DFT results

[r2SCAN with HSE06 band edges] K2Cd(SeO3)2 (space group R-3m, No. 166), substitutional barium on the potassium site (BaK), in the growth environment that most promotes this defect (remark: further charges may be stable): formation energy with Fermi level at valence band top (charge +1) = -1.91 eV
[DFT (r2SCAN)] NiRh6Pt (space group P4/mmm): volume = 13.7 Å³ per atom
[DFT (r2SCAN)] ferroelectric LiNbO3: volume = 10.6 Å³ per atom [measured: volume 10.62 Å³/atom (293 K, diffraction)]
[HSE06 with spin-orbit coupling] CdTe (space group P-3m1, No. 164): calculated band gap = 1.29 eV [measured: CdTe (F-43m): band gap 1.44 eV (298 K)]